Computed values

Within PBEsol, ScRh2In (space group Fm-3m) is found to have a resistivity at 300 K of a square wire 8 nm wide of 53.2 μΩ cm.
LiNi2MnO4 (space group Cmmm) was studied in r2SCAN+U, where its net moment equals 0.00 μB per atom.
Within PBE, PdNi3In2 (space group P-6m2, #187) (remark: doubtful: it includes the strain energy of another functional's geometry) is found to have an energy of formation of -0.07 eV per atom.
ScTaN2 (space group P63/mmc, #194) was studied in r2SCAN, where its energy of formation equals -1.87 eV per atom.
Pd3H4 (space group Pm-3m, #221) was studied in r2SCAN, where its volume equals 8.8 Å³ per atom.
CsCl-type thallium chloride was studied in r2SCAN, where its electronic permittivity by r2SCAN equals 5.11. As measured, it has an electronic permittivity of 5.1 (square of refractive index).
C15 TaV2 was studied in PBEsol, where its volume equals 14.6 Å³ per atom. In the lab, it shows a volume of 15.29 Å³/atom (diffraction).
Within r2SCAN, Sc2RuHg (space group P4/mmm) is found to have a width of the hyperbolic range of photon energy of 0.00 eV, a chroma C* of 5, a lightness L* of 72, a redness a* of 5, a yellowness b* of 2 and a least plasma energy over polarisations of 4.72 eV.
Within PBEsol, SrPdO2 (space group P4/mmm, #123) is found to have an energy of formation of -1.68 eV per atom.
Within r2SCAN, rock-salt scandium monosulfide (space group Fm-3m, #225) (at a pressure of 4 GPa) (remark: without LO-TO splitting) is found to have a top optical phonon of 339 cm⁻¹.
TiNbC2 (space group P4/mmm) was studied in LDA (remark: doubtful: it includes the strain energy of another functional's geometry), where its energy of formation equals -0.81 eV per atom.
Within LDA, epsilon-iron monosilicide (001) (space group P213, #198) (film thickness 8.8 Å) (remark: doubtful) is found to have a work function of 4.86 eV.
Hg4BrF (space group I4mm, #107) was studied in r2SCAN+rVV10, where its net moment equals 0.00 μB per atom.
Within r2SCAN+rVV10, Na3AuSe2 (space group R-3c, #167) is found to have a computed band gap of 2.39 eV.
AuAg (space group P4/mmm, #123) was studied in EAM (force field), where its volume equals 16.8 Å³ per atom.
Within r2SCAN, SiO2 (space group P6222) is found to have a computed band gap of 6.29 eV. In experiments on SiO2 (amorphous), the band gap is 8.8 eV (photoconductivity threshold taken as the gap).